- B2AsSb (R3m): PBEsol shear sound speed (polycrystalline) 4.192 km s⁻¹, elastic Debye temperature θ_D 548.3 K
- Li2HgCd (F-43m): PBEsol with the coupling to phonons electronic specific heat coefficient γ 4.54 mJ/(mol K²)
- TiSnO4 (Pc): r²SCAN formation energy per atom -2.57 eV atom⁻¹
- HfSnO4 (Cmmm): PBE0@PBE calculated band gap 4.65 eV
- NbMoRuC (P-6m2): PET-MAD-S 1.6 (machine-learned potential) lowest zone-center optical phonon frequency (negative if imaginary) 52.84 cm^-1
- ZnAl2 (Pnma), compare: mixture: LDA against the same mixture LDA energy relative to the mixture of competing phases 28 meV per atom
- K4CdBi2 (R-3m): HSE06 calculated band gap 0.90 eV
- calcium fluoride (Fm-3m): MS2 atomic volume 13.5 A^3/atom; vs experiment: volume = 13.50 Å³/atom (100 K, diffraction)
- U2IrC2 (I4/mmm): r²SCAN theoretical density 15.04 g/cm³, formation energy with respect to competing phases -32 meV per atom, E_coh 7.12 eV atom⁻¹, DOS at the Fermi level 0.67 per eV per atom
- PtAg3 (R-3m): r²SCAN theoretical density 13.03 g/cm³, formation energy with respect to competing phases 6 meV per atom, E_coh 3.61 eV atom⁻¹, DOS at the Fermi level 0.33 per eV per atom
- Mo2O5Cl2 (C2/m), (001) facet: r2SCAN+rVV10 surface ionisation energy I at the semilocal level 8.31 eV, surface electron affinity E_ea calculated with a semilocal XC functional 6.06 eV
- LaTiO3 (Imma): r²SCAN theoretical density 6.31 g/cm³, formation energy with respect to competing phases 12 meV per atom, E_coh 6.94 eV atom⁻¹, DOS at the Fermi level 0.36 per eV per atom
- FeBe4Ga (F-43m): PBEsol+DMFT at 600 K with a fixed double counting magnetic-ion character at the poorer band edge in DMFT, set to 0 if gapless or if a wide band determines the gap 0.0 %
- GaBSb2 (P-4m2): PBEsol VRH shear modulus G 43.55 GPa, Young's modulus E in the Hill approximation 108.7 GPa, C11 131.4 GPa, C12 29.57 GPa, C13 49.77 GPa, C33 125.4 GPa
- KLaTiRuO6 (P4mm), 1 + 1 superlattice: PBEsol formation energy per atom -2.52 eV atom⁻¹
- Ga3P2As (P3m1): HSE06 calculated min. direct gap 2.170 eV